First-principles data

Formula, Symmetry, Case, Theory, Remark, Result, experiment
Li4Cu2AlSn, "P-4m2, #115", -, "r²SCAN, for the best-conducting or the mean polarisation", -, lowest plasmon energy (best-conducting or mean polarization) 2.61 eV, -
SrHfO3, Pnma, -, r2SCAN meta-GGA, -, average volume per atom 13.7 Å3/atom, -
Sr2GeSe4, "Ama2, #40", -, DFT (PBEsol), -, heat of formation -1.31 eV/atom, -
CdI2-type manganous iodide, -, -, r²SCAN+U+rVV10, -, energy gain of the lowest magnetic state found (collinear or noncollinear) over the trial's own order 0.0 meV per magnetic atom; frozen-geometry noncollinear (NCL) energy gain 0.0 meV per magnetic atom; stabilisation energy of non-collinear magnetic order with respect to the lowest-energy collinear order 0.0 meV per magnetic atom; energy gain of noncoplanar order over the lowest coplanar or collinear state 0.0 meV per magnetic atom; stabilisation of the most favourable collinear or non-collinear magnetic structure with respect to FM 1 meV per magnetic atom; magnetization allowing for noncollinear spins 0.00 T, -
PdAuBi8, "C222, #21", "-3% biaxial strain in the (100) plane, other dimensions held", rev-vdW-DF2, -, calculated E_gap 0.00 eV, -
δ-TiH2, Fm-3m, -4.5% biaxial strain in the (001) plane, DFT (PBEsol), -, average volume per atom 6.8 Å3/atom, unstrained TiH2 (Fm-3m): volume 7.25 Å³/atom (diffraction)
3R-calcium digermanide, -, -, DFT (PBEsol), -, ρ 4.385 g/cm^3; mean distance to the closest neighbouring atom 2.711 Å; lattice constant a 3.949 Å; unit-cell edge length c 15.59 Å; average distance from the Ge site to its 3 nearest neighbors 2.535 Å, -
Mo4PdP5, "P63/mmc, #194", -, DFT (PBEsol), -, heat of formation -0.68 eV/atom, -
SnMoSe4, "I-4, #82", -, DFT-LDA, without LO-TO splitting, maximum zone-center phonon frequency (no LO-TO splitting) 322 cm-1, -
Mg3ZnTe4, P-43m, -, HSEsol, -, average volume per atom 31.8 Å3/atom, -
Mn2I3Cl, C2, -, a study of an altermagnet's splitting in HSE06 (with r²SCAN+U's k-mesh correction), from a coarse k-mesh, mean altermagnetic spin-splitting energy calculated with the HSE06 hybrid functional 0.066 eV, -
rutile iridium(IV) oxide, -, +0.8% biaxial strain in the (001) plane, DFT-LDA, -, density of states N(E) averaged over approximately EF ± 0.2 eV 0.479 states/eV per atom; energy difference ΔE with respect to the unstrained lattice 2.161 meV/atom; direction-averaged in-plane stress σip (positive for tension) 4.069 GPa, -
LiFeAlH6, F-43m, -, r2SCAN meta-GGA, -, ρ 2.91 g/cm^3; decomposition energy ΔEd (compound minus competing phases) 45 meV/atom; cohesive energy Ec 2.84 eV/atom, -
AgMnF5, "C2/c, #15", -, r2SCAN meta-GGA, -, calculated E_gap 0.52 eV, -
Cd3STe2, "I-4m2, #119", -, PBEsol+D3, -, heat of formation -0.37 eV/atom, -
CuMnF4, "P-1, #2", -, r²SCAN+U, -, ρ 4.69 g/cm^3; decomposition energy ΔEd (compound minus competing phases) 28 meV/atom, -